Compound & Theory & Formation energy [eV per atom] & expt. \\
\hline
MgZn2-type HfMn$_2$ & vdW-DF2 & -0.26 & formation enthalpy = -61 kJ/mol, or -0.21 eV per atom (by direct synthesis calorimetry) \\